DFT results

CaPd2As2 (space group P4/nmm) / r2SCAN / Ca 3d PDOS at E_F (states/eV/Ca atom): 0.25 / Pd 4d PDOS at E_F (states/eV/Pd atom): 0.32 / As 4s PDOS at E_F (states/eV/As atom): 0.045 / As 4p PDOS at E_F (states/eV/As atom): 0.43
breyite (CaSiO3) (space group P-1, no. 2), hole-type charge carriers / r²SCAN with spin–orbit coupling / peak relaxation-time-normalized power factor at room temperature: 14 ×10¹⁰ W/(m K² s) / peak relaxation-time-normalized power factor at 600 K: 14 ×10¹⁰ W/(m K² s) / peak relaxation-time-normalized power factor at 900 K: 13 ×10¹⁰ W/(m K² s)
monoclinic MgGeF6·6H2O (space group P2_1/c, no. 14) / r²SCAN with spin–orbit coupling / spin splitting ΔE_VB: 0.00 meV / linear spin-splitting coefficient for holes: 0.00 eV Å / conduction-band spin splitting: 0.00 meV / conduction-band spin-splitting coefficient α: 0.00 eV Å
monoclinic Cs2Ba2NpO6 (space group C2/m, no. 12) / r2SCAN / minimum neptunium–oxygen bond distance d_min: 2.08 Å / minimum barium–oxygen bond distance d_min: 2.65 Å / minimum cesium–oxygen bond distance d_min: 3.02 Å
α-WO3 (space group P4/nmm, no. 129), compare: elements / PBEsol / V_PBEsol: 13.89 Å3/atom / PBEsol formation energy: -2.199 eV/atom [experimental value: volume = 13.83 Å³/atom (diffraction); WO3 (P21/c): formation enthalpy = -201.45 kcal/mol (298 K, yellow form)]
USi (space group Pnma), (010) surface, 5.2 Å film / PBEsol / surface energy per unit area: 1.48 J/m2
eta-AuSn4 (space group Ccce, no. 68), +1.6% uniaxial strain along [100] / r2SCAN (remark: without LO-TO splitting) / maximum zone-center phonon frequency (no LO-TO splitting): 135 cm-1
tetragonal Sr2NiNbO6 (space group I4/m, no. 87) / HSE06 / largest absolute integrated magnetization in any Ni atomic sphere: 0.91 μ_B
orthorhombic La(CN2)F (space group Cmcm, no. 63), conduction-band electrons / r²SCAN with spin–orbit coupling / thermoelectric power at 600 K and a carrier density of 1e+18 cm⁻³: -580 μV K⁻¹ / thermoelectric power at 600 K and a carrier density of 1e+19 cm⁻³: -382 μV K⁻¹ / thermoelectric power at 600 K and a carrier density of 1e+20 cm⁻³: -195 μV K⁻¹ / thermoelectric power at 600 K and a carrier density of 1e+21 cm⁻³: -61 μV K⁻¹
MgSe2O5 (space group Pbcn), Cl on O's site, site 4c at 0 0.43 0.25 / r²SCAN with HSE06 band edges (remark: further charges may be stable) / ZPL position for hole capture by a center of charge 0: 2.47 eV / relaxation energy E_rel (hole capture, initial charge 0): 1.93 eV / average phonon energy ⟨ħω⟩ for hole trapping at a defect of charge 0: 33 meV / lower-bound Huang-Rhys factor for capture of a hole by the defect with charge 0: 58.0 / classical barrier height E_b for nonradiative h⁺ capture at q = 0: 0.04 eV
α-quartz SiO2, substitutional germanium impurity at the silicon site / r²SCAN with HSE06 band edges / ZPL position for hole capture by a center of charge -2: 6.72 eV / average phonon energy ⟨ħω⟩ for hole trapping at a defect of charge -2: 46 meV
orthorhombic CoAgZn6 (space group Pmm2, no. 25) / r2SCAN / volume per atom: 13.8 Å3/atom
orthorhombic Mo2RuSi (space group Immm, no. 71) / r2SCAN / reflectivity at 450 nm: 58 % / reflectivity at 550 nm: 56 % / reflectivity at 633 nm: 57 % / reflectivity at 650 nm: 57 %
BaF2(110) on LiI(110), lattice match 3 / r²SCAN+rVV10 / work of separation W_sep: 0.548 J/m2 / shortest interatomic distance across the interface: 1.82 Å / interface dipole Δ: -1.54 eV
MoP(0001) on Ge2As2Te5(0001) / r²SCAN+rVV10 / shortest interatomic distance across the interface: 2.44 Å / interface dipole Δ: -0.12 eV
delafossite GaCuO2 / r2SCAN / calculated density: 6.302 g cm⁻³ / mean nearest-neighbour distance: 1.884 Å / unit-cell edge length a: 2.966 Å / cell length c: 17.15 Å / ⟨d⟩ from the Ga site to its 6 NNs: 1.987 Å [experimental value: density = 6.034 g/cm³ (X-ray), a = 2.98, c = 17.1 Å (delafossite)]
cubic RbCaIrH6 (space group F-43m, no. 216) / r²SCAN shifted to the HSE06 gap / long-wavelength limit of the optical refractive index n_∞: 1.90 / high-frequency relative permittivity: 3.60 / index of refraction n for 589 nm light: 1.94 / Abbe number: 29 / absorption threshold for vertical transitions at α = 1 μm⁻¹: 4.50 eV / theoretical optical absorption onset relative to E_g: 0.08 eV
Li2ZnSnSe4 (space group Pc), Li on Zn's site / DD-RSH-CAM / (+1/-1) defect level above the top of the valence band: 0.94 eV / (+1/-1) defect level below the bottom of the conduction band: 2.32 eV
tetragonal Sc2RuNi (space group P4/mmm, no. 123) / BEEF-vdW / lowest zone-center optical phonon frequency (negative if imaginary): 143.2 cm-1
cubic Rh2ZnGa (space group Fm-3m, no. 225), partner: Cu(111) / r²SCAN+rVV10 / work of adhesion to Cu(111) (r2SCAN+rVV10): 3.20 J/m2
PtTe on 6H-SiC(0001) / r2SCAN / specific interfacial energy: 0.59 J/m2
monoclinic LiLuCl4 (space group P2/c, no. 13) / HSE06 / theoretical E_g^dir: 6.30 eV / theoretical E_gap with SO coupling: 6.14 eV
tetragonal Ti8AgPdZn2 (space group I4/mmm, no. 139), +1% uniaxial strain along [001] / PET-MAD-S 1.6 (machine-learned potential) (remark: doubtful: it relaxed to a cell whose proportions differ from the given one's by over 8%) / strain energy per atom: 0.271 meV per atom / longitudinal stress in uniaxial tension (+) or compression (−): 0.410 GPa
orthorhombic TlFe2Se2 (space group Cmcm, no. 63) / r2SCAN / volume per atom: 21.8 Å3/atom